DFT results

Calculations on HfTe5 (Cm) with HSE06 yield a computed band gap E_g of 0.54 eV. In the lab, HfTe5 (Cmcm) shows a band gap of 0.01 eV (single crystal, 4.2 K, magneto-infrared Landau level spectroscopy). With r2SCAN, we obtain for MgMn2Zn4O7 (R3m) (remark: not the ground state) a mean atomic volume of 12.2 Å3/atom. With r2SCAN, we obtain for FeCo2Pt (I4/mmm) an E_f of -0.11 eV per atom. Calculations on Cs2AuI4 (P4/mmm) with r2SCAN+rVV10 yield a magnitude of m_s(Au) with SOC of 0.23 Bohr magnetons. With r2SCAN with HSE06 band edges, we obtain for a Zr substitutional on Y in YScO3 (Ibca) (Wyckoff site 8e at 0, 0.25, 0.04, growth conditions giving the lowest defect formation energy) a formation energy with the Fermi level at midgap of -1.63 eV. Calculations on MnS2 (Pnnm) with r2SCAN yield a ρ × λ (worst axis) of 41.9 ×10⁻¹⁶ Ω m² and a spin polarization P of the electric current of 93 %. Calculations on SrLa2MgN (P4/mmm) with r2SCAN+rVV10 yield a ħω_p (intraband, unscreened) of 3.07 eV, a minimum unscreened plasma energy over polarizations of 3.01 eV, an energy of the lowest-lying plasmon of 10.39 eV, a localised surface plasmon Q factor (−ε_1/ε_2) for 633 nm light of 0.06, a solar absorptance of an opaque sample of 48 % and a luminous transmittance T_lum for a 10 nm thin film of 37 %. Calculations on LaCuSn (F-43m) with r2SCAN yield a solar absorptance of an opaque sample of 52 %, a luminous transmittance T_lum for a 10 nm thin film of 29 % and a mean imaginary part of the interband dielectric function from 800 to 2500 nm of 21. With r2SCAN, we obtain for ilmenite-type TiSnO3 (R-3) a mean atomic volume of 16.1 Å3/atom. Calculations on K3RhCl6 (P2_1/c) with r2SCAN+rVV10 yield a Pugh's ductility index (B/G) of 2.07, a longitudinal speed of sound of 3.76 km/s, a shear sound velocity of 2.04 km/s, a v_m of 2.28 km/s, a Debye temperature (Θ_D) of 230 K and a minimum lattice thermal conductivity of 0.50 W/m·K. Calculations on Ca3PdGe3 (Cmcm) with r2SCAN yield a CIELAB lightness of 75, a color coordinate a* of -1, a CIELAB yellow-blue coordinate b* of 3 and a metric chroma C*_ab of 3. Calculations on Cs2MgBeAs2 (Ibam) with r2SCAN+rVV10 yield a B_0 of 25 GPa. Calculations on Zr2Pt2Cu2InAl (P-4m2) with r2SCAN yield an interband contribution to ε_2 at 3 eV of 13 and an interband contribution to ε_2 at 5 eV of 14. Calculations on MgSb (Pbca) with HSE06 yield a computed minimum direct band gap of 0.96 eV, a computed E_g (with SOC) of 0.65 eV and a computed smallest same-k valence-to-conduction gap with SOC of 0.90 eV. Calculations on CaCuO2 (P4/mmm) (calculated at 300 K) with r2SCAN yield an ω at 50% κ_ph accumulation of 140 1/cm and an ω at 90% κ_ph accumulation of 294 1/cm. With r2SCAN, we obtain for Mg4Ga5 (C2/m) an E_f of -0.10 eV per atom. With r2SCAN, we obtain for FeNiPt2 (I4/mmm) a saturation magnetization of 1.07 T and a spin polarization of the density of states at the Fermi level of -66 %. With r2SCAN+rVV10, we obtain for Na2Tb2ZrSe6 (C2/m) a mean atomic volume of 26.3 Å3/atom. Calculations on LaLuP2 (R-3m) with PBEsol yield a DOS within ~0.4 eV of E_F of 0.156 states/eV per atom. With r2SCAN, we obtain for a self-trapped hole in spinel ZnIn2S4 (remark: no self-trapped carrier was found) a stabilisation energy of the self-trapped state of 0.00 eV. Calculations on Lu16Bi15AuO48 (R3) with r2SCAN yield a shear modulus of elasticity of 26 GPa and a tensile modulus of 71 GPa. Calculations on electrons in SrAg2S2 (P-3m1) with HSE06 + SOC yield a peak τ-scaled power factor σS²/τ at 300 K of 1.8 ×10¹⁰ W/(m K² s), a peak τ-scaled power factor σS²/τ at 600 K of 5.0 ×10¹⁰ W/(m K² s) and a peak τ-scaled power factor σS²/τ at 900 K of 9.0 ×10¹⁰ W/(m K² s). With r2SCAN, we obtain for YRh6Ge4 (P-6m2) an E_f of -0.79 eV per atom. Calculations on the (001) surface of Pt4AuSn (P21/m) (20.8 Å film) with HSE06 yield a workfunction of 5.12 eV.